DFT results

r2SCAN run on Ti2OsPd2 (I4/mmm) finished: volume per atom = 14.9 A^3/atom
r2SCAN run on YMgCu2Ga2 (P-3m1) finished: volume per atom = 17.4 A^3/atom
r2SCAN run on NaCaSb (F-43m) finished: volume per atom = 33.3 A^3/atom
r2SCAN+U run on ZnVP2O7 (P-1) finished: volume per atom = 11.1 A^3/atom
r2SCAN run on Cu3S4 (Fd-3m) finished: volume per atom = 16.4 A^3/atom
r2SCAN run on Au2Ga (Cmc21) finished: volume per atom = 17.2 A^3/atom [experimental value: volume 16.81 Å³/atom (diffraction)]
SevenNet-0 (machine-learned potential) run on Cd5Zn2Se2Te5 (R3m), +2.4% uniaxial strain along [0001] finished: volume per atom = 32.7 A^3/atom
r2SCAN+U run on Ca2Cu(PO4)2 (P-1) finished: volume per atom = 12.9 A^3/atom
r2SCAN run on HfSnO4 (P21/c) finished: volume per atom = 12.3 A^3/atom
r2SCAN run on Zr3MnRh2 (Cmmm) finished: volume per atom = 17.8 A^3/atom
LDA run on CaH2 (Fm-3m) finished: volume per atom = 12.4 A^3/atom [experimental value: CaH2 (Pnma): volume 12.25 Å³/atom (150 K, diffraction)]
r2SCAN run on BaMg2CdGa (I4mm) finished: volume per atom = 27.6 A^3/atom